- cadmium zinc oxide (CdZn<sub>2</sub>O<sub>3</sub>) [Cc]: r2SCAN meta-GGA theoretical bandgap energy 0.57 eV
- niobium subcarbide [P-3m1]: PBEsol+DMFT max. long-lived d moment (PM state) 0.000 Bohr magnetons, maximum instantaneous local moment of a d shell 1.682 Bohr magnetons, quasiparticle mass renormalisation 1.079
- (NH<sub>4</sub>)<sub>2</sub>Zn<sub>2</sub>P<sub>6</sub>O<sub>18</sub>·8H<sub>2</sub>O [P-1]: r²SCAN+rVV10 shear elastic modulus 16.7 GPa, modulus of elasticity in tension 43.9 GPa, Poisson coefficient 0.31, ρ<sub>calc</sub> 2.34 g cm⁻³, modulus of hydrostatic compression 39.0 GPa, elastic anisotropy (universal index) 1.1
- Yb5Au3 [I4/mcm]: r2SCAN meta-GGA formation energy per atom -0.79 eV atom⁻¹
- V<sub>8</sub>Mn<sub>2</sub>Co intermetallic [C2/m]: r2SCAN meta-GGA (ρλ)_max (worst transport axis) 14.1 ×10⁻¹⁶ Ω m², spin polarization of the current -31 %
- Al0.6875Ga0.3125As0.875Sb0.125/Al0.1875Ga0.8125As on GaAs(001): HSE06 with spin–orbit coupling CBO (second layer − the first layer) -0.0702 eV, VBO (first layer − the second layer) -0.0217 eV, theoretical E<sub>g</sub>(first layer) 1.63 eV, theoretical E<sub>g</sub>(second layer) 1.53 eV
- Ba<sub>2</sub>MgGa intermetallic [R3m]: r²SCAN+rVV10 electric field gradient V<sub>zz</sub> at Mg 2.98 ×10²¹ V/m², Mg quadrupolar asymmetry parameter η<sub>Q</sub> 0.00, modulus of the magnesium nuclear quadrupole coupling e²Qq/h 14.3 MHz, max. NQR freq. (Mg) 4.30 MHz, electric field gradient V<sub>zz</sub> at Ga 6.05 ×10²¹ V/m², Ga quadrupolar asymmetry parameter η<sub>Q</sub> 0.00
- NaTiO(AsO4) [P21/c]: r²SCAN shifted to the HSE06 gap index of refraction for 589 nm light polarized perpendicular to the bc-plane 1.86, index of refraction along b at a wavelength of 589 nm 1.89, RI at 589 nm (along c) 2.10
- beta-InSe [P63/mmc], temperature: 300: Boltzmann equation in r²SCAN+rVV10 κ<sub>l</sub>,avg (300 K, phonon BTE, r2SCAN) 8.58 W/(m K), r2SCAN BTE phonon thermal conductivity κ<sub>ph</sub> in the direction of poorest heat conduction at 300 K 1.66 W/(m K), ratio of the largest to the smallest principal lattice thermal conductivity at 300 K in r2SCAN with van der Waals interactions 7.2, mean phonon Γ/ω (r2SCAN+vdW, 300 K) 0.9 %, wave-like tunneling fraction of the lattice thermal conductivity at 300 K from the Boltzmann transport equation with r2SCAN 0.43 % [measured: InSe (R3m): thermal conductivity = 8.5 W/(m K) (in the basal plane, 295 K, beam-offset time-domain thermoreflectance)]
- Pca21 CoAsS(010) on Pm-3m SrTiO3(100): r²SCAN+rVV10 interfacial work of separation 0.809 J m-2, shortest distance across the interface 2.63 Å, interface dipole Δ -0.495 eV
- LaYCu<sub>2</sub> intermetallic [Fm-3m]: WC (remark: doubtful: it includes the strain energy of another functional's geometry) formation energy per atom -0.14 eV atom⁻¹
- K<sub>2</sub>Mg<sub>5</sub>Sn<sub>3</sub> intermetallic [I4/mmm]: r2SCAN meta-GGA compression modulus 25 GPa
- KAs<sub>4</sub>O<sub>6</sub>Br [P6/mmm]: HSE06 hybrid DFT theoretical bandgap energy 4.31 eV
- tin mercury sulfide (SnHgS<sub>2</sub>) [P3m1]: DFT (PBEsol) (remark: doubtful) mean electronic dielectric constant ε<sub>∞</sub> 8.804, zero-frequency electronic refractive index (directional average) 2.967
- Ga<sub>4</sub>AlSb<sub>4</sub>As [Imm2]: DFT (PBEsol) theoretical bandgap energy 0.18 eV
- cesium yttrium cobalt bromide (CsYCoBr<sub>6</sub>) [C2]: r²SCAN+U+rVV10 formation energy per atom -1.61 eV atom⁻¹
- CaLaPd intermetallic [P2<sub>1</sub>/c]: r2SCAN meta-GGA small-sphere absorption in water over the 400–700 nm range 29 μm²/μm³, small-sphere absorption in water over the 700–1350 nm range 6.8 μm²/μm³
- actinium bismuth sulfide (AcBi<sub>3</sub>S<sub>6</sub>) [P2<sub>1</sub>/m], self-trapped electron: r²SCAN+rVV10 (remark: no self-trapped carrier was found) self-trapping energy 0.00 eV
- anti-NiAs-type chromium monohydride: r²SCAN+D4 elastic stiffness c33 203 GPa, elastic stiffness c44 114 GPa, elastic stiffness c66 104 GPa
- CsCl-type YbPd: r2SCAN meta-GGA Yb 5d orbital occupancy per atom 1.7, ytterbium 5d band centre (filled states only, Fermi level at zero) -2.56 eV, Yb 4f orbital occupancy per atom 13.6, ytterbium 4f band centre (filled states only, Fermi level at zero) -0.65 eV, Pd 4d orbital occupancy per atom 9.3, palladium 4d band centre (filled states only, Fermi level at zero) -3.13 eV
- I4/mcm Hf2Ge(101) on P6/mmm YCu5(10-10): r²SCAN+rVV10 interfacial work of separation 3.09 J m-2, shortest distance across the interface 2.28 Å, contact potential -0.865 eV
- YSc<sub>2</sub>Zn<sub>2</sub> intermetallic [P4/mbm]: r2SCAN meta-GGA average net Bader charge per Y atom 1.01 e, average net Bader charge per Sc atom 1.32 e, average net Bader charge per Zn atom -1.83 e
- delafossite LuAgO<sub>2</sub> [R-3m], absolute temperature 600 K: r2SCAN meta-GGA lattice thermal conductivity along the a axis 4.9 W/(m K), κ<sub>ph</sub> ∥ b 4.9 W/(m K), κ<sub>lat</sub> (c axis) 5.1 W/(m K)
- Sr<sub>7</sub>Al<sub>12</sub>ReO<sub>24</sub>Se<sub>2</sub> [R3m]: r2SCAN meta-GGA (remark: the magnetic order is undecided) total magnetic moment per atom 0.11 Bohr magnetons per atom